crystal & symmetry & system & method & incompressibility [GPa] & experiment \\
\hline
cubic Nb$_{4}$CuTe$_{8}$ & F$\bar{4}$3m, No. 216 & with the lattice vectors of V$_{4}$CuTe$_{8}$ & DFT (PBEsol) & 98 & - \\
rhombohedral BaCN$_{2}$ & R$\bar{3}$c, No. 167 & - & r2SCAN meta-GGA & 40 & BaCN2 (tetragonal, I4/mcm): bulk modulus = 69 GPa (powder, 300 K, high-pressure synchrotron X-ray diffraction in diamond anvil cell) \\
tetragonal ZrNbN & P4/nmm, No. 129 & - & PET-OMat-S (machine-learned potential) & 196 & - \\
monoclinic Ga$_{8}$O$_{5}$(BO$_{4}$)(BO$_{3}$)$_{3}$ & Cm, No. 8 & - & r2SCAN meta-GGA & 145 & - \\